First-principles data

According to GW (G0W0@r²SCAN), intermetallic LiSrBi (space group P6$_3$/mmc, hexagonal) (start: r²SCAN) has a calculated energy band gap of 1.60 eV.

According to r²SCAN, intermetallic Ca$_6$MgNiSn (space group Immm, orthorhombic) (no spin) has a calculated energy band gap of 0.00 eV.

At the r²SCAN level, the lithium manganese nitride Li$_5$MnN$_4$ (space group P$\bar{4}$m2, tetragonal) shows a calculated energy band gap of 1.10 eV.

At the DD-r²SCANH with spin-orbit coupling level, silver niobate (space group R3c, rhombohedral) shows a calculated energy band gap of 3.69 eV. When AgNbO3 (phase not stated) is measured, the band gap is 2.86 eV.

At the r²SCAN level, the lutetium silver sulfide LuAgS$_2$ (space group R3m, rhombohedral) shows a calculated energy band gap of 2.04 eV.

At the r²SCAN level, Na$_3$Si$_5$B$_3$O$_{16}$ (space group P2$_1$, monoclinic) shows a calculated energy band gap of 6.07 eV.

According to DFT-LDA, rock-salt lithium iodide has a calculated energy band gap of 4.29 eV. Measurements on LiI (Fm-3m) find a band gap of 6.1 eV (NaCl structure).

At the GW (G0W0@PBE) level, MoSeTe (space group P$\bar{6}$m2, hexagonal) (remark: doubtful) shows a calculated energy band gap of 0.82 eV.

At the HSE level, the strontium lanthanum chromium sulfide SrLaCrS$_4$ (space group I4mm, tetragonal) shows a calculated energy band gap of 2.10 eV.

According to GGA-PBEsol, bcc vanadium (at 8 GPa) has a calculated energy band gap of 0.00 eV. Measurements on V (Im-3m) at ambient pressure find a band gap of 0 eV (a metal, no gap).

At the LDA+SOC level, Ti2Pt2GeSi (space group P-4m2) shows a calculated energy band gap of 0.62 eV.

At the GGA-PBEsol level, hcp magnesium (space group P6$_3$/mmc, hexagonal) (+1.5% biaxial strain in the (0001) plane) shows a calculated energy band gap of 0.00 eV. In experiments on unstrained Mg (hex, P63/mmc), the band gap is 0 eV (a metal, no gap).